With HSE06 with spin-orbit coupling where it matters, averaged at 300 K, over all directions, we obtain for FeSi-type ruthenium monosilicide an average hole effective mass (HSE06) of 1.26 m_0.
Calculations on tetragonal BiCuOSe (bismuth copper selenium oxide) (P4/nmm) with HSE06 with spin-orbit coupling where it matters, averaged at 300 K, over all directions yield an average hole effective mass (HSE06) of 0.76 m_0. Experiment gives it a hole mass of 0.6 m_e (powder).